- Ga₂MnMg (space group P4/mmm): r²SCAN reflectance at 450 nm 60 %, reflectance at 550 nm 62 %, reflectance at 633 nm 65 %, reflectance at 650 nm 65 %
- Fm-3m ScAs(100) on Pnma Sb2S3(100): r²SCAN+rVV10 minimum distance across the interface d_min 2.64 Å, interface dipole potential step ΔV -0.07 eV
- CoNa₂F₂Cl₂ (space group C2/m), parallel spins: r²SCAN largest atomic spin magnetic moment 2.514 μ_B
- Zr₄CdCa₂₃O₃₂ (space group Cmmm): r²SCAN0 average volume per atom 14.3 Å³/atom
- huntite-type HoAl₃B₄O₁₂, Mg replacing Ho: r²SCAN with HSE06 band edges (remark: further charges may be stable) emission bandwidth at 300 K for electron capture by a center of charge 0 0.88 eV
- BiCsF₄ (space group Cmcm): r²SCAN conduction-band effective mass 0.71 m₀
- RhY₂Na₃O₆ (space group C2/m): r²SCAN hull distance 49 meV/atom, cohesive energy E_c 5.27 eV per atom, D_calc 4.87 g/cc
- Sc2BiN (space group P4/nmm): r²SCAN ratio of absorption cross-section to particle volume for a small sphere suspended in water at wavelengths of 400 to 700 nm 12 μm²/μm³, ratio of absorption cross-section to particle volume for a small sphere suspended in water at wavelengths of 700 to 1350 nm 5.5 μm²/μm³
- Ni2IrSe6 (space group C2/m): r²SCAN+rVV10 total DOS at the Fermi energy calculated with SOC 0.26 per eV per atom
- amorphous Hf0.7Nd0.3O1.85 on 4H-SiC: dielectric-dependent PBE0 (remark: a learned potential made the glass; 4f levels left out) theoretical E_g of the dielectric 5.842 eV
- Ga₄Mg₂Ge (space group I4/mmm): r²SCAN Ga 4s contribution to N(E_F) in states per eV per Ga atom 0.064, Ga 4p contribution to N(E_F) in states per eV per Ga atom 0.21, Ge 4s contribution to N(E_F) in states per eV per Ge atom 0.10, Ge 4p contribution to N(E_F) in states per eV per Ge atom 0.13
- W₂Ti₂N₃ (space group I4/mmm), neutral vacancy on the Ti sublattice, 35-atom supercell, elemental reference states: PBEsol E_form 3.05 eV
- ordered MgTe₀.₇₅Se₀.₂₅ (space group P4̄m2): r²SCAN+rVV10 largest principal value of the r2SCAN BTE lattice thermal conductivity tensor at 300 K 10.79 W/m·K, increase in lattice thermal conductivity on isotopic purification at 300 K (dispersion-corrected r2SCAN) 4.8 %
- C11H12N2S (space group P-1): r²SCAN+rVV10 shifted to the HSE06 gap photon energy at which the direct absorption coefficient reaches 1 μm⁻¹ 4.39 eV, theoretical E_onset − E_g 0.05 eV, photon energy at which the direct absorption coefficient reaches 10 μm⁻¹ 4.39 eV, absorption coefficient at 589 nm from direct transitions 0.00 per μm, theoretical maximum power conversion efficiency of a 0.5 μm thick solar cell from direct absorption 0.0 %
- WScN₃ (space group P2₁/m), N self-interstitial, host decomposition products as atomic reservoirs: r²SCAN with HSE06 band edges (remark: further charges may be stable) defect formation energy E^f for a mid-gap Fermi level 1.99 eV
- TaZnBa₂O₆ (space group Fm3̄m): HSE06 theoretical bandgap E_g for a single spin orientation 6.10 eV
- amorphous 59SiO₂·10.2Al₂O₃·10.2B₂O₃·20.5MgO: r²SCAN+rVV10 (remark: a learned potential made the glass) Born effective charge averaged over Al atoms 2.75 e, Born effective charge averaged over B atoms 2.14 e, Born effective charge averaged over Mg atoms 2.03 e, Born effective charge averaged over O atoms -1.64 e, Born effective charge averaged over Si atoms 3.15 e
- CuNi2TeO6 (space group P1), at 300 K: r²SCAN+U heat-carrier mean free path (median) 51 nm, median velocity of the phonons responsible for heat conduction 3.4 km s⁻¹, thermal-conductivity-weighted median phonon lifetime 13 ps
- CsCeCdSe3 (space group Cmcm), at 300 K: r²SCAN+rVV10 a-axis lattice thermal conductivity 1.8 W/m·K, lattice thermal conductivity κ_l in the b direction 0.54 W/m·K, lattice thermal conductivity κ_l in the c direction 1.1 W/m·K
- ordered Al₁.₅In₀.₅S₃ (space group Cm), (001) biaxial strain, ε_∥ = +3%, ε_⊥ = 0: r²SCAN strain energy E_s 11.46 meV/atom, average of the two in-plane principal stresses (tension taken as positive) 2.257 GPa
- a-Ga₂₀Ge₁₈S₆₂: r²SCAN+rVV10 (remark: a learned potential made the glass; this method failed its lab check; its conductivities tend to be low) Allen-Feldman thermal conductivity at 100 K 0.207 W/m·K, Allen-Feldman thermal conductivity at 150 K 0.237 W/m·K, Allen-Feldman thermal conductivity at 200 K 0.253 W/m·K, Allen-Feldman thermal conductivity at 250 K 0.263 W/m·K, Allen-Feldman thermal conductivity at 400 K 0.275 W/m·K, Allen-Feldman thermal conductivity at 500 K 0.278 W/m·K
- C₁₁H₁₁ClN₂Sn (space group P1̄): r²SCAN+rVV10 shortest H–C distance 1.08 Å, shortest N–C distance 1.34 Å, nearest-neighbour C–C distance 1.38 Å, shortest N–Sn distance 2.17 Å, shortest Sn–Cl distance 2.51 Å
- Mg₃Se₂Te (space group Cc), (010) surface, thickness t = 13.0 Å: LDA E_vac − E_CBM 3.63 eV
- ordered TiNiCuIn₀.₅Al₀.₅ (space group P4̄m2): r²SCAN plasma energy 3.10 eV, √⟨v_F²⟩ 3.23 ×10⁵ m/s, resistivity–mean free path product (ρλ) 17.6 ×10⁻¹⁶ Ω m², lowest Drude plasma frequency 2.97 eV, largest principal plasma frequency 3.16 eV, resistivity × MFP along the best axis 17.2 ×10⁻¹⁶ Ω m²
- PuDyK₂O₆ (space group Fm3̄m): HSE06 (remark: 4f levels left out) theoretical energy gap 3.17 eV
- L12 Ga₃Lu: PBEsol formation energy per atom -0.53 eV per atom; vs measured: formation enthalpy -209 kJ/mol (high-temperature direct synthesis calorimetry)
- cubic BaO(100)/cubic CaS(100) heterointerface: r²SCAN+rVV10 with HSE06 band edges valence band lineup (film measured from the substrate) -1.04 eV, conduction band lineup (film measured from the substrate) -1.21 eV
- Pt4Cu3Al (space group I4/mmm): r²SCAN (remark: metallic, and in good metals electrons carry most of the heat) B/G 3.12, speed of longitudinal sound waves 4.48 km s⁻¹, v_t 2.12 km s⁻¹, Debye-averaged speed of sound 2.39 km s⁻¹, Debye temperature 298 K, minimum lattice thermal conductivity κ_min 0.85 W/m·K
- C28H32Br2CuN8O2 (space group P-1): r²SCAN+rVV10 mean Bader basin volume V_Bader of N 11.9 Å³, mean Bader basin volume V_Bader of H 5.8 Å³, mean Bader basin volume V_Bader of Cu 9.9 Å³, mean Bader basin volume V_Bader of C 10.2 Å³, mean Bader basin volume V_Bader of O 18.7 Å³, mean Bader basin volume V_Bader of Br 39.7 Å³
- Pb₃MgSe₂Te₂ (space group R3m): PET-OMat-S (machine-learned potential) bulk modulus K 40 GPa
- BeMgSe₂ (space group I4̄2d), vacancy on the Se sublattice: r²SCAN with HSE06 band edges (remark: further charges may be stable) zero-phonon line energy E_ZPL for capture of an electron by the defect with charge +2 1.88 eV, Franck–Condon shift for electron capture at charge +2 1.04 eV, average phonon energy for electron capture in charge state +2 19 meV, lower-bound Huang-Rhys factor for capture of an electron by the defect with charge +2 56.1, classical activation energy for non-radiative electron capture by a centre of charge +2 0.17 eV, peak emission energy E_em for electron capture at charge +2 (if radiative) 0.84 eV
- Mn4Ga3Ge (space group P4/mmm): r²SCAN largest local moment 3.43 μ_B, saturation magnetization 0.00 T, abs((N_↑ − N_↓)/(N_↑ + N_↓)) at E_F 0.00 %, energy of the lowest non-ferromagnetic order relative to the ferromagnetic state -110 meV per magnetic atom